At the r²SCAN+U shifted to the HSE06 gap level, YFeSbO₆ (space group #149) shows a refractive index for 589 nm light polarised normal to the c axis of 2.93 and a refractive index n in the crystallographic c direction at λ = 589 nm of 2.46.

According to r²SCAN+rVV10, Cs₃KW₂S₈ (space group #164) has an E_hull of 43 meV per atom, a cohesion energy of 4.35 eV per atom, a crystallographic density Dx of 3.79 g cm⁻³ and a heat of formation with spin-orbit effects included of -1.148 eV per atom.

At the r²SCAN with spin–orbit coupling level, Ti₃MnB₄ (space group #47) shows a MAE density of 0.053 MJ/m³ and a magnetocrystalline anisotropy energy of 0.026 meV per magnetic atom.

According to DFT (PBEsol), Nb₅Ni (space group #65) (at p = 10 GPa) has a lowest optical-branch frequency at the BZ center (negative for an imaginary mode) of 114.2 cm^-1.

According to r²SCAN+rVV10, C2H4N2O2 (space group P21/c) has an electron effective mass at 2° from the a axis of 1.3 m0, an electron effective mass along [010] of 3.0 m0 and an electron effective mass at 2° from c* of 4.9 m0.

At the r²SCAN with HSE06 band edges level, Sm on Bi's site in Bi2MgO4 (space group C2/m) (remark: 4f levels left out) shows a (0/+1) charge transition level above the VBM of 0.56 eV and a (0/+1) charge transition level below the CBM of 2.67 eV.

According to PET-OMat (a learned potential that was trained on PBE), at its own relaxed structure and not DFT's, CeRh₃ (space group #221) has a ΔHf of -0.6 eV per atom.

According to r²SCAN+U, CeGa₃(BO₃)₄ (space group #155) has an E_hull of 7 meV per atom and a crystallographic density Dx of 4.93 g cm⁻³.

According to r2SCAN meta-GGA, Y₂Rh₂Zn (space group #71) has a mean atoms-in-molecules (AIM) charge on Y of 1.63 e, a mean atoms-in-molecules (AIM) charge on Rh of -1.56 e and a mean atoms-in-molecules (AIM) charge on Zn of -0.15 e.

At the r2SCAN meta-GGA level, Tm₂Ni₂Sn (space group #127) shows a nickel electric field gradient (Vzz) of 7.98 ×10²¹ V/m², an electric field gradient asymmetry η at the nickel nucleus of 0.35, a magnitude of CQ(Ni) of 31.3 MHz, a highest pure quadrupole resonance frequency of nickel of 16.0 MHz, a tin electric field gradient (Vzz) of 10.6 ×10²¹ V/m² and an electric field gradient asymmetry η at the tin nucleus of 0.00.

At the r2SCAN meta-GGA level, Cs₃AuF₇ (space group #127) shows a first-order pressure coefficient of the electronic gap of -15.0 meV/GPa, a theoretical band-gap deformation potential dE_g/d ln V of 0.37 eV, a theoretical aV (lowest direct gap) of 0.49 eV, a logarithmic volume derivative of the magnetic moment of 0.02 and a modulus of hydrostatic compression of 24.5 GPa.

At the MACE-MPA-0 (machine-learned potential) level, Hg3ZnSeTe3 (space group Cm) shows a polycrystalline shear modulus in the Voigt-Reuss-Hill approximation of 14.91 GPa, a Young's modulus (Voigt–Reuss–Hill average) of 39.47 GPa, a VRH Poisson's ratio of 0.324, a longitudinal sound speed in the polycrystalline material of 2.865 km/s, a polycrystalline transverse sound velocity of 1.462 km/s and a Debye temperature ΘD from the average sound velocity of 151.1 K.

According to r2SCAN meta-GGA, RhPd₄Ag (space group #70) has a Rh atomic magnetic moment μ(Rh) of 1.22 μ_B and an Ag atomic magnetic moment μ(Ag) of 0.04 μ_B.

According to r2SCAN meta-GGA, AgAuO₂ (space group #14) has a hole effective mass along [010] of 0.77 m0, a hole mass along an axis tilted 14° from [101] of 0.98 m0 and a hole mass along an axis tilted 12° from [101̄] of 3.8 m0.

At the r²SCAN+rVV10 level, BaSrZnAl (space group R3m) shows an aluminum electric field gradient (Vzz) of 0.78 ×10²¹ V/m², an electric field gradient asymmetry η at the aluminum nucleus of 0.00, a magnitude of CQ(Al) of 2.76 MHz and a highest pure quadrupole resonance frequency of aluminum of 0.828 MHz.

According to r2SCAN meta-GGA, SrCaInGa (space group F-43m) has a plasma energy of 5.08 eV, an rms Fermi velocity ⟨v_F²⟩^(1/2) of 7.60 ×10⁵ m/s and a product of electrical resistivity ρ and carrier mean free path λ of 15.6 ×10⁻¹⁶ Ω m².

At the r²SCAN+rVV10 with HSE06 band edges level, a substitutional vanadium impurity at the barium site in Ba₄SeS₃ (space group #65) (lattice site 4j, frac. coords. 0 0.25 0.5, grown under conditions where the defect forms most readily) shows a formation energy with the Fermi level at midgap of 1.90 eV.

According to r²SCAN+U+rVV10, FeSb(PO₄)₂ (space group #11) (remark: without LO-TO splitting) has a highest Γ-point phonon frequency of 1203 cm^-1.

According to r²SCAN with HSE06 band edges, a substitutional silver impurity at the zirconium site (Ag_Zr) in monoclinic zirconia has a (-3/-2) charge transition level above the VBM of 2.94 eV and a (-3/-2) charge transition level below the CBM of 2.27 eV.

At the r2SCAN meta-GGA level, Ta4Al3Si3 (space group P2/m) (1 + 1 superlattice) shows a DOS within ~0.4 eV of EF of 0.427 states/eV per atom.

At the r²SCAN with spin–orbit coupling level, free carriers (electrons) in Mg₄B₆O₁₃ (space group #217) shows a largest ratio of power factor to scattering time at room temperature of 3.2 ×10¹⁰ W/(m K² s), a largest ratio of power factor to scattering time at 600 K of 8.6 ×10¹⁰ W/(m K² s) and a largest ratio of power factor to scattering time at 900 K of 15 ×10¹⁰ W/(m K² s).

At the PBE+D3 level, perovskite sodium magnesium fluoride (space group #62) shows a modulus of elasticity in shear (isotropic) of 43.1 GPa, a polycrystalline Young's modulus E of 108 GPa, a polycrystalline Poisson's ratio ν of 0.251, a stiffness matrix element C11 of 136 GPa, a stiffness matrix element C12 of 41.9 GPa and a stiffness matrix element C13 of 50.0 GPa. When it is measured, the shear modulus is 46.7 GPa (single crystal, Brillouin spectroscopy).

At the r²SCAN+rVV10 level, Ba₄P₂O (space group #139) shows a theoretical direct gap Eg^dir of 0.92 eV.

At the r2SCAN meta-GGA level, Cu₈Ga₂Si (space group #12) shows a C11 of 232 GPa, a C12 of 129 GPa, a C13 of 90.6 GPa, a C22 of 191 GPa, a C23 of 127 GPa and a C33 of 240 GPa.

At the r2SCAN meta-GGA level, Ba₃In₂Si₄ (space group #12) shows a plasma energy of 1.70 eV, an rms Fermi velocity ⟨v_F²⟩^(1/2) of 4.04 ×10⁵ m/s, a product of electrical resistivity ρ and carrier mean free path λ of 74.3 ×10⁻¹⁶ Ω m², a lowest Drude plasma frequency of 1.13 eV, a ħω_p (max) of 2.22 eV and a product of bulk resistivity and mean free path (ρ0λ) along the optimal axis of 48.9 ×10⁻¹⁶ Ω m².

At the r2SCAN meta-GGA level, a substitutional nickel impurity at the cobalt site (Ni_Co) in NbIrCo₂ (space group #123) (1 in every 16 substituted) shows a DOS within ~0.4 eV of EF of 0.739 states/eV per atom.

At the r²SCAN with HSE06 band edges level, a tellurium-on-zinc antisite defect (Te_Zn) in Zn₂MoO₄(TeO₃) (space group #4) (on the 2a site, fractional coordinates 0.02, 0, 0.26) (remark: further charges may be stable) shows a (-2/-1) charge transition level above the VBM of 3.89 eV and a (-2/-1) charge transition level below the CBM of 0.91 eV.

At the r²SCAN shifted to the HSE06 gap level, Na₃Y₃PaS₈ (space group #166) shows a theoretical absorption edge offset above Eg of 0.12 eV, an E_onset (direct absorption, α = 10/μm) of 4.61 eV, a direct optical absorption coefficient α at λ = 589 nm of 2.4 per μm and an ideal PCE at 0.5 μm absorber thickness (direct transitions only) of 19.4 %.

At the r²SCAN+rVV10 level, Zn₂BrCl₃ (space group #25) shows a hole effective mass along the a axis of 0.51 m0 and a hole effective mass along [010] of 7.8 m0.

At the r2SCAN meta-GGA level, strontium zinc oxysulfide (space group #63) shows a Zn–O nearest-neighbor distance of 1.97 Å, a Zn–S nearest-neighbor distance of 2.28 Å and a Sr–O nearest-neighbor distance of 2.73 Å.

At the r2SCAN meta-GGA level, Ba8Pt2Ag3 (space group C2/m) shows a N(EF) with SOC of 0.66 per eV per atom.

At the r²SCAN+rVV10 level, Cu₅Ge (space group #155) shows a ΔHf of 0.0 eV per atom.